orthorhombic KMn₃O₆ (No. 63) | DFT-HSE06 | B (HSE06): 65 GPa | shear modulus (HSE06): 35 GPa | HSE06 Young's modulus: 90 GPa
rhombohedral iron(III) fluoride | DFT-HSE06 (remark: relaxed again to a volume 9% larger than its try's) | B (HSE06): 21 GPa | shear modulus (HSE06): 35 GPa | HSE06 Young's modulus: 67 GPa [experiment: bulk modulus = 14 GPa (time-of-flight neutron powder diffraction to 8.28 GPa)]